{"formula": "alpha-zinc sulfate", "xc": "a hybrid's calculation of manganese's light (HSE06 ΔSCF on r²SCAN+U's structure, scaled to measurement)", "energy of Mn²⁺'s emission [eV]": 1.79}
{"formula": "LiCdAlF6", "sg": "P6322, No. 182", "case": "ion: Mn2+", "xc": "a hybrid's calculation of manganese's light (HSE06 ΔSCF on r²SCAN+U's structure, scaled to measurement)", "energy of Mn²⁺'s emission [eV]": 2.49}